First-principles data

* TiZrS3Se (Pm): DD-r2SCANH computed energy gap 0.83 eV
* orthorhombic F1 Ga1 S1 (#58), two-dimensional (2D) nanosheet, 2 layers: HISS computed energy gap 5.51 eV
* Ba2RhAu (P21/m): r2SCAN computed energy gap 0.00 eV
* hexagonal AlSe (aluminum monoselenide) (#194): HSE06 computed energy gap 1.78 eV
* L21 HfPd2In: HISS computed energy gap 0.00 eV; vs experiment: band gap 0 eV (Heusler, a metal, no gap)
* CsCaBr3 (Cmcm), (100) surface, 8.6 Å film: r2SCAN computed energy gap 4.13 eV
* triclinic O6 Ti2 Zr1 (#1): HSE06 computed energy gap 4.38 eV
* BaSrRhAs (Amm2): HSE06 computed energy gap 0.13 eV
* orthorhombic La3 Se7 Ta1 (#63): N12-SX computed energy gap 1.47 eV
* orthorhombic Al1 Hf1 N1 Ti2 (#63): HSE06 computed energy gap 0.00 eV
* Y2Ga3 (Cmcm): PBEsol computed energy gap 0.00 eV
* trigonal Cd2 F9 Mn1 Rb3 (#164): HSE06 computed energy gap 3.64 eV
* La3CuO2S3 (Pnma), on the r2SCAN structure: PBE0 computed energy gap 2.53 eV
* tetragonal Pt1 W1 Zr6 (#139), at 4.5 GPa: r2SCAN+SOC computed energy gap 0.00 eV
* TiGeTe6 (C2/m): HSE06 computed energy gap 0.56 eV
* orthorhombic CoGe2 (cobalt digermanide) (#58): HSE12s computed energy gap 0.00 eV; vs experiment: CoGe2 (phase not stated): band gap 0 eV (metallic, no gap)
* rhombohedral Cl1 Ga1 P1 (#166): HSE06 computed energy gap 1.72 eV
* rhombohedral Be3N2 (beryllium nitride) (#167): an optimally tuned hybrid computed energy gap 6.21 eV; vs experiment: Be3N2 (Ia-3): band gap 3.8 eV (film, ellipsometry)
* triclinic Ag2 Cl8 Rb1 V1 (#2): HSE06 computed energy gap 0.66 eV
* tetragonal Ag8 Ni1 (#139): vdW-DF-cx computed energy gap 0.00 eV
* orthorhombic Mn5 Ru1 Ti6 (#71): r2SCAN computed energy gap 0.00 eV
* Cs4Ag2PAs (Amm2), +1.6% biaxial strain in the (100) plane: HSE06 computed energy gap 1.67 eV
* hexagonal Mg1 Rb6 S4 (#186): HSE06 computed energy gap 2.94 eV
* V4SiSe4S4 (F-43m): HSE06 computed energy gap 1.42 eV
* BaOsGeO6 (P312), +1.2% shear strain between [1-100] and [11-20]: HSE06 computed energy gap 1.50 eV
* tetragonal Al2S3 (aluminum sulfide) (#109), on the lattice of Al2Se3: GW (G0W0@r2SCAN) computed energy gap 5.04 eV; vs experiment: unstrained Al2S3 (P61): band gap 4.1 eV
* triclinic Ag5 Al4 (#2): SCAN+rVV10 computed energy gap 0.00 eV
* tetragonal Ce1 Cl2 Cs2 S2 (#139): HSE06 computed energy gap 1.37 eV
* anti-Ruddlesden–Popper Ca4As2O (I4/mmm), no spin: r2SCAN computed energy gap 1.58 eV
* RbCuPdF5 (Imma): r2SCAN computed energy gap 0.06 eV
* tetragonal Ag1 C2 Cs1 (#123): rMS-RPBEl computed energy gap 2.76 eV
* tetragonal Ir2 Ta1 V5 (#115): HSE06 computed energy gap 0.00 eV